DFT results

According to r2SCAN, Cs3AuGe4 (space group Pmmn) has a wavenumber ν̃ of the most intense IR line of 80 cm-1, an IR intensity of the most intense mode of 65.4 km/mol, a total infrared absorption intensity of 258 km/mol and a highest polar LO phonon frequency of 265 cm-1.
At the HSE06 level, tetragonal LiInO2 shows a computed band gap of 3.40 eV. Measurements on it find an optical gap of 4.0 eV (from a Tauc plot, at an unstated temperature, by diffuse reflectance, on a powder).